crystal	space group	case	expt.	theory	remark	result
CaAgBiTe3	R3m	-	-	HSE06	-	calculated min. direct gap 1.04 eV
ZnBe2S3	Fdd2	interstitial S, in the growth that favours it most	-	r2SCAN with HSE06 band edges	-	ΔEf(q = +2) with the Fermi energy at the VBM 2.06 eV; ΔEf(q = +1) with the Fermi energy at the VBM 2.25 eV; ΔEf(q = 0) with the Fermi energy at the VBM 2.93 eV; ΔEf(q = -2) with the Fermi energy at the VBM 9.85 eV
F-43m CdTe(110) on I-42d CuInS2(110)	-	-	-	r2SCAN+rVV10 with HSE06 band edges	-	Ev(CdTe) - Ev(CuInS2) -0.09 eV; Ec(CdTe) - Ec(CuInS2) 0.01 eV
LaAs3O9	C2221	-	-	r²SCAN	-	index of refraction for a-polarized light 1.764; nb 1.749; refractive index nc (E ∥ c) 1.684
Ruddlesden–Popper Cs2SnI2Cl2	-	-	-	r2SCAN+rVV10	-	E above hull 0.0 meV/atom; atomization energy per atom 3.11 eV/atom; calculated density 4.06 g/cc; E_form (SOC) -1.588 eV/atom
Zr4RhSi	P4/mcc, No. 124	-	-	r²SCAN	-	abs. cross section per particle volume (small sphere in water, 400–700 nm) 15 μm²/μm³; abs. cross section per particle volume (small sphere in water, 700–1350 nm) 4.4 μm²/μm³
1T-ZrSe2	-	H interstitial defect, growth conditions most conducive to defect formation	-	r2SCAN+rVV10 with HSE06 band edges	-	defect formation energy at mid-gap 1.28 eV
LaMgB12	P4/mmm	-	-	r²SCAN	-	V/N 10 Å3/atom
K3VO3S	P21/m	S on O's site, site 2e at 0.69 0.25 0.52	-	DD-RSH-CAM	-	transition level (0/2+) above Ev 1.60 eV; transition level (0/2+) below Ec 4.81 eV
Zr8Rh3Ag	P4/mmm, No. 123	-	-	r²SCAN	-	D(EF) 0.65 per eV per atom
MnFe14Al	Cmmm, No. 65	-	-	PBEsol	-	magnetization M 1.9 μ_B/atom
La2Ta2C3	C2/m, No. 12	-	-	r²SCAN	-	V/N 18 Å3/atom
ZrPdAuAl	P63mc, No. 186	-	-	r²SCAN	-	optical dielectric constant (real part, 633 nm) 13; dielectric loss factor ε″ at 633 nm wavelength 13
BaCoRhO6	P1, No. 1	-	-	r2SCAN+U	-	absolute value of the nuclear quadrupole coupling constant of cobalt 129 MHz; frequency of the uppermost Co NQR line 27.6 MHz; principal EFG component Vzz at the Rh site 4.79 ×10²¹ V/m²; Rh quadrupolar asymmetry parameter ηQ 0.38
NaCo2As3O10	P-1	-	-	r2SCAN+U shifted to the HSE06 gap	-	direct optical absorption onset E_onset at 1 μm⁻¹ 4.41 eV; calculated onset–gap separation (E_onset − E_gap) 0.90 eV; direct optical absorption onset E_onset at 10 μm⁻¹ 5.33 eV; direct-transition absorption coefficient α(589 nm) 0.00 per μm; photovoltaic efficiency limit of a 0.5 μm film from direct optical transitions 0.1 %
Ca2CdP2	Cmc21	-	optical gap 1.98 eV (at an unstated temperature, by optical measurements)	optB86b-vdW	-	calculated energy gap 1.3 eV
BiCuGe2S6	C2/c, No. 15	-	-	r²SCAN	-	E above hull 100 meV/atom; atomization energy per atom 3.48 eV/atom; calculated density 4.40 g/cc; E_form (SOC) -0.280 eV/atom
rhombohedral Bi2Se3	R-3m, No. 166	antisite Se on the Bi sublattice, growth conditions most conducive to defect formation	-	r2SCAN+rVV10 with HSE06 band edges	further charges may be stable	ΔEf(q = +1) with the Fermi energy at the VBM 0.54 eV; ΔEf(q = 0) with the Fermi energy at the VBM 0.97 eV; ΔEf(q = -1) with the Fermi energy at the VBM 1.35 eV
antiperovskite K3OI	-	vacant O site	-	r2SCAN+rVV10 with HSE06 band edges	further charges may be stable	ZPL of the conduction-band-to-defect transition (initial charge state +2) 1.78 eV; E_rel (e⁻ capture at q = +2) 0.49 eV; mean energy of the phonons coupled to electron capture by a center of charge +2 31 meV; S (Huang–Rhys, lower bound) for e⁻ capture at q = +2 15.5; classical energy barrier to non-radiative electron capture by the defect in charge state +2 0.86 eV; PL peak position for radiative electron capture by the +2 charge state 1.29 eV
Er3Si5/Si(001) interface, with W segregation	-	-	-	r²SCAN	-	γ_int 1.04 J/m^2
Ca3Cu6Sn5	Immm, No. 71	-	-	r²SCAN	-	spectral reflectance R(λ) at 450 nm 53 %; spectral reflectance R(λ) at 550 nm 55 %; spectral reflectance R(λ) at 633 nm 56 %; spectral reflectance R(λ) at 650 nm 57 %
K2BaF4	I41/amd, No. 141	(001) face	-	r²SCAN	-	γ_surf 0.4 J/m^2
WCo2Ni	P4/mmm	-	-	r²SCAN	-	L* value 85; a* 0.00; b* (CIELAB color) 0.00; C*ab 0.00
TaMnFeGe	F-43m, No. 216	600 K	-	r²SCAN	-	3rd-order/2nd-order force ratio in percent for thermal displacements with classical statistics 14; percentage of the inverse lifetime of heat-carrying phonons due to four-phonon collisions 7; Wigner coherence term as a percentage of total κL 1
VCoRuRh	Pmmm, No. 47	-	-	r²SCAN	-	magnetic transition temperature (MFA) 362 K; magnon energy bandwidth 263 meV; maximum spin wave speed c_max 51 km s⁻¹
MgHfN2	I41/amd	at 300 K	-	r²SCAN	-	cutoff frequency for 50% of the phonon heat transport in 100 nm grains 107 cm^-1; cutoff frequency for 90% of the phonon heat transport in 100 nm grains 414 cm^-1
Mg2GeO4	I-42d, No. 122	-	-	PBEsol	-	formation energy -2.3 eV/atom
AmTiSiO5	Cc, No. 9	-	-	r2SCAN+U	-	number of electrons in occupied 3p states per Si atom 0.9; band center ε_3p − E_VBM of occupied Si states -6.94 eV; number of electrons in occupied 2p states per O atom 5.0; band center ε_2p − E_VBM of occupied O states -5.17 eV
AgCuPO4	P21/c	-	-	r²SCAN	-	highest lattice vibrational frequency 1097 cm^-1; DOS-weighted average phonon frequency ωav 408 cm^-1; Debye temperature θD from the average phonon frequency 782 K; width of the largest phonon bandgap 248 cm^-1; zero-point vibrational energy 75.8 meV/atom; specific heat cv at 298 K 0.470 J/g·K
Hf5Rh3	P4/mmm, No. 123	-	-	r²SCAN	-	dNN(Hf–Rh) 2.78 Å
ordered AlSb0.5P0.5	P-4m2, No. 115	-	-	r2SCAN+SOC	The undoped crystal's own electrons and holes change the coefficient by 10 μV/K or more up to 10¹⁸ per cm³ at 900 K, and the second set's often at heavier doping and lower temperature too. Those values hang on the gap, and on giving electrons and holes the same relaxation time. r2SCAN usually makes a gap too narrow. HSE06 gives these bands a gap of 1.05 eV	σa/τ (undoped, 600 K) 0.0016 ×10¹⁸ per Ω m s; σa/τ (undoped, 900 K) 0.044 ×10¹⁸ per Ω m s; relaxation-time-normalized electrical conductivity of the undoped crystal parallel to the c axis at 600 K 0.0016 ×10¹⁸ per Ω m s; relaxation-time-normalized electrical conductivity of the undoped crystal parallel to the c axis at 900 K 0.041 ×10¹⁸ per Ω m s
Cu3Pd(P2O7)2	P-1, No. 2	-	-	HSE06	-	calculated min. direct gap 3.05 eV